Simulation summary

r2SCAN gives GdLu<sub>7</sub>O<sub>12</sub> (space group I2<sub>1</sub>2<sub>1</sub>2<sub>1</sub>) (at 600 K) a lattice thermal conductivity of 5.8 W/(m K), an isotopically pure lattice thermal conductivity of 5.8 W/(m K), a lattice thermal conductivity in 100 nm grains of 3.7 W/(m K), a lattice thermal diffusivity of 2.1 mm²/s, an isochoric heat capacity of 2.77 MJ/(m³ K) and a heat capacity weighted anharmonic linewidth percent of frequency of 3.0.
HSE06 gives BaPdSe<sub>2</sub>O<sub>6</sub> (space group C2/c) a formation energy of -1.37 eV per atom.
r2SCAN predicts that Y<sub>4</sub>Ni<sub>3</sub>Al (space group Pmm2) (remark: metallic, and in good metals electrons carry most of the heat) has a bulk over shear modulus of 3.09, a longitudinal sound speed of 4.38 km/s, a transverse sound speed of 2.08 km/s, a mean sound speed of 2.35 km/s, a Debye temperature of 252 K and a minimum lattice thermal conductivity of 0.62 W/(m K).
r2SCAN gives Fe<sub>4</sub>Rh<sub>5</sub>Pd<sub>2</sub> (space group C2/m) a states at the Fermi level per eV per atom of its element (Fe 3d) of 0.53, a states at the Fermi level per eV per atom of its element (Rh 4d) of 0.51 and a states at the Fermi level per eV per atom of its element (Pd 4d) of 0.47.
r²SCAN+U predicts that Li<sub>3</sub>Ti<sub>2</sub>V<sub>2</sub>O<sub>8</sub> (space group C2/m) has a hole mass (along c) of 1.5 m_e and a hole mass (along b) of 4.0 m_e.
r2SCAN gives pyrochlore cadmium osmate a nearest neighbours (Os–O) of 1.94 Å and a nearest neighbours (Cd–O) of 2.21 Å.
r2SCAN gives Ca<sub>2</sub>PbBr<sub>6</sub> (space group P-31m) a hole mass (harmonic mean over directions) of 0.708 m_e.
LDA gives tin disulfide (space group P-6m2) a calculated band gap of 0.00 eV. As measured, SnS2 (2H) has a band gap of 2.18 eV.
r2SCAN predicts that Ca<sub>2</sub>GaPN<sub>4</sub> (space group Pmn2<sub>1</sub>) has a calculated band gap of 1.76 eV.
HSE06 predicts that chromium interstitial migration in ordered crystalline IGZO (charge state +3, unpaired electrons: 3) (remark: r2SCAN's barrier changed by +0.41 eV from the smaller supercell to the larger, so it may not be converged in the cell's size) has a migration barrier (along [0 1 0]) of 1.34 eV.
r2SCAN gives SrMgIr<sub>2</sub>Si (space group P4/nmm) a plasma energy (a) of 2.6 eV and a plasma energy (c) of 4.8 eV.
r2SCAN gives CuNi3Se4 (space group P-4m2) a formation energy of -0.23 eV per atom.
r2SCAN gives La3Pd3In2Sn (space group Amm2) a calculated band gap with spin-orbit coupling of 0.00 eV.
r2SCAN predicts that ZnSi64 (space group P-43m) has a nearest neighbours (Si–Si) of 2.35 Å and a nearest neighbours (Zn–Si) of 2.45 Å.
r2SCAN predicts that Sc<sub>3</sub>Au<sub>3</sub>Sb<sub>4</sub> (space group I-43d) has an electrons per atom (filled shells, Sc 3d) of 1.8, a band centre from the valence band top (filled shells, Sc 3d) of -1.93 eV, an electrons per atom (filled shells, Au 5d) of 9.6, a band centre from the valence band top (filled shells, Au 5d) of -5.38 eV, an electrons per atom (filled shells, Sb 5s) of 1.7 and a band centre from the valence band top (filled shells, Sb 5s) of -9.28 eV.
r2SCAN predicts that the dilute C<sub>N</sub> defect in HfTiN<sub>2</sub> (space group P4/mmm) (remark: with a chemical potential of -2.92 eV for the replaced atom) has a heat of solution from its element of -1.51 eV.
HSE06 predicts that the Al<sub>Sb</sub><sup>0</sup> defect in Al<sub>6</sub>P<sub>2</sub>As<sub>3</sub>Sb (space group Pm) (72-atom cell) has a calculated widest gap near the Fermi level of 0.709 eV and a calculated gap between filled and empty levels of 0.709 eV.
r²SCAN+U predicts that Ba<sub>2</sub>Sm<sub>2</sub>Fe<sub>4</sub>O<sub>11</sub> (space group Cmmm) has a volume of 12.6 Å³ per atom. In experiments on Ba2Sm2Fe4O11 (Pmna), the volume is 12.64 Å³/atom (diffraction).
WC predicts that Al4PAs2Sb (space group I-42m) has an electron effective mass of 0.22 electron masses.
HSE06 gives Ba<sub>2</sub>SeS (space group R-3m) a calculated band gap of 2.90 eV.
r2SCAN gives Sr<sub>2</sub>CaPd<sub>4</sub>Sb<sub>3</sub> (001) (space group P-4m2) (CaSb termination above Pd and, on the other side, Pd termination above Sr) a mean surface energy of 0.74 J/m² and a mean tensile surface stress averaged over directions of 1.5 N/m.
r²SCAN+rVV10 gives TaOsTe<sub>4</sub> (space group Pmn2<sub>1</sub>) a resistivity times mean free path along worst axis of 196 ×10⁻¹⁶ Ω m².
MS-B86bl predicts that cubic bismuth dioxide has a density of states within about 0.4 eV of the Fermi level of 0.581 states/eV per atom and an energy relative to the rutile structure of 119.5 meV/atom.
HSE06 + SOC predicts that holes in the valence band of Ba<sub>6</sub>ZrO<sub>8</sub> (space group Fm-3m) has a Seebeck coefficient at 900 K (doping 1e+18 per cm³) of 825 μV/K, a Seebeck coefficient at 900 K (doping 1e+19 per cm³) of 627 μV/K, a Seebeck coefficient at 900 K (doping 1e+20 per cm³) of 429 μV/K and a Seebeck coefficient at 900 K (doping 1e+21 per cm³) of 235 μV/K.
vdW-DF-cx predicts that HfBi<sub>2</sub> (space group P4/nmm) (remark: doubtful: it includes the strain energy of another functional's geometry) has a formation energy of -0.09 eV per atom.
r²SCAN+rVV10 with HSE06 band edges gives P-3m1 Co2AlSi2(01-11) on I41/a BaWO4(001) (remark: this method failed a lab check: a barrier's change between two metals on one substrate) an electron barrier of 0.95 eV and a hole barrier of 5.27 eV.
r²SCAN+U predicts that Cu2MnO4 (space group I41/amd) has a calculated band gap of 0.34 eV.
PET-MAD-S 1.6 (machine-learned potential) gives NaCl-type gallium telluride (+0.75% biaxial strain in the (001) plane) a lowest optical phonon at the zone centre (negative if imaginary) of 52.00 cm⁻¹.
r2SCAN predicts that Ce<sub>2</sub>Co<sub>12</sub>P<sub>7</sub> (space group P-6) has a states at the Fermi level per eV per atom of its element (Ce 5d) of 0.31, a states at the Fermi level per eV per atom of its element (Ce 4f) of 0.55, a states at the Fermi level per eV per atom of its element (Co 3d) of 0.46 and a states at the Fermi level per eV per atom of its element (P 3p) of 0.19.
LDA gives SnZn<sub>3</sub>Se<sub>2</sub>Te<sub>2</sub> (space group Amm2) a bulk modulus of 50 GPa.
r2SCAN predicts that Li<sub>3</sub>IrO<sub>4</sub> (space group C2/m) has an energy above hull of 0.0 meV/atom, a cohesive energy of 4.56 eV/atom, a density of 6.40 g/cm³ and a formation energy with spin-orbit coupling of -1.667 eV/atom.
HSE06 + SOC predicts that n-type carriers in TlAgSe (space group Pnma) has a highest power factor over relaxation time (300 K) of 11 ×10¹⁰ W/(m K² s), a highest power factor over relaxation time (600 K) of 34 ×10¹⁰ W/(m K² s) and a highest power factor over relaxation time (900 K) of 61 ×10¹⁰ W/(m K² s).